DFT results

1. BaO4Y2 (space group Pnma), temp. 300 K: DFT (r2SCAN) κ_lat (a axis) 4.0 W/m·K, κph ∥ b 8.6 W/m·K, lattice part of the thermal conductivity along c 3.3 W/m·K; vs observed: thermal conductivity = 3.1 W/(m K) (orthorhombic, 298 K), thermal conductivity = 3.9 W/(m K) (polycrystal, 88% dense, 298 K, laser flash with Neumann-Kopp heat capacity)